Computed values

According to PET-OMAD-S (machine-learned potential), Sr2Mg2SiSn in P21/m, No. 11 has a volume per atom of 27.2 Å^3/atom.

In experiments on PtSn (P63/mmc), the volume is 19.78 Å³/atom (diffraction). According to DFT-PBEsol, NiAs-type PtSn in P63/mmc has a volume per atom of 20.0 Å^3/atom.

According to DFT-r2SCAN, Ta2CuGa3 in P63/mmc, No. 194 has a volume per atom of 14.6 Å^3/atom.

Measurements on Tl2Te (C2/c) find a volume of 32.68 Å³/atom (293 K, diffraction). According to HSE06+D3, thallous telluride in P-3m1, No. 164 has a volume per atom of 33.2 Å^3/atom.